## Ba$_2$PCl (space group R$\bar{3}$m, No. 166)
GGA-PBEsol results
remark: doubtful
m$_h$* (harmonic average over directions): 1.325 m₀

## O3-NaCoO$_2$ (space group R$\bar{3}$m, No. 166), +1% biaxial strain in the (0001) plane, other dimensions held
DFT-LDA results
remark: doubtful
m$_h$* (harmonic average over directions): 4.714 m₀

## hexagonal FeSe (space group P6$_3$/mmc, No. 194)
r²SCAN results
density: 6.33 g/cm³
cohesive energy per atom: 3.86 eV per atom
N(E$_F$): 0.642 per eV per atom
observed: density = 6.7 g/cm³ (hexagonal, 298 K); FeSe (P4/nmm): cohesive energy = 707 kJ/mol (heats of formation)

## rutile IrO$_2$, at 3 GPa
r²SCAN results
mean density of states in a window of roughly ±0.2 eV centred on E$_F$: 0.465 states/eV per atom
unscreened plasma energy averaged over polarisation directions: 3.961 eV
unscreened plasma energy in the basal plane: 4.292 eV
c-axis Drude plasma frequency: 3.197 eV
directionally averaged resistivity–mean free path product: 11.87 10⁻¹⁶ Ω m²
basal-plane ρλ: 10.53 10⁻¹⁶ Ω m²

## Co3NbN4 (space group P-43m), double counting: fixed, kelvin: 600
PBEsol+DMFT at 600 K with no U on the anions and a fixed double counting results
magnetic-ion share of the DMFT DOS at the gap edge where that share is smaller (0 if gapless or if a wide band sets the gap): 0.0 %

## Cs2AgHgCl6 (space group I4/mmm), element: Ag
r2SCAN+U+V results
mean U_LR (r2SCAN): 7.19 eV
mean extended Hubbard parameter V for metal–ligand pairs (r2SCAN, linear response): 0.74 eV

## Ra$_2$FePdO$_6$ (space group P2/c, No. 13)
r2SCAN+U results
density: 7.67 g/cm³
E$_{hull}$ (compound itself excluded from the hull): 30 meV per atom

## BeGa$_2$O$_4$ (space group Fd$\bar{3}$m, No. 227)
r²SCAN results
electronic contribution to the dielectric constant from r2SCAN: 3.57

## LaFeF$_6$ (space group P3, No. 143)
r2SCAN+U results
volume: 14 Å³ per atom

## LiBF$_4$ (space group P3$_1$21, No. 152)
HSE results
calculated band gap E$_g$: 10.9 eV

## rhombohedral Al$_4$C$_3$ (space group R$\bar{3}$m, No. 166), +2.25% uniaxial strain along [0001], other dimensions held
DFT-LDA results
E$_{strain}$: 6.433 meV per atom
applied uniaxial stress (σ > 0 for tension): 8.072 GPa

## AlSb
DFT-LDA results
volume: 28 Å³ per atom
observed: volume = 28.86 Å³/atom (diffraction)